an estimate of Ce³⁺'s light (PBEsol ΔSCF and a learned potential's force constants, scaled to measurement) predicts that Sr3SiO5 (P4/ncc) has an estimated energy of Ce³⁺'s 5d-4f emission of 2.60 eV.
an estimate of Ce³⁺'s light (r2SCAN+U ΔSCF and a learned potential's force constants, scaled to measurement) gives Ca3SiO5 (P4/nmm) an estimated energy of Ce³⁺'s 5d-4f emission of 2.72 eV.
an estimate of Ce³⁺'s light (r2SCAN+U ΔSCF and a learned potential's force constants, scaled to measurement) predicts that LaLuB2O6 (P-1) has an estimated energy of Ce³⁺'s 5d-4f emission of 3.17 eV.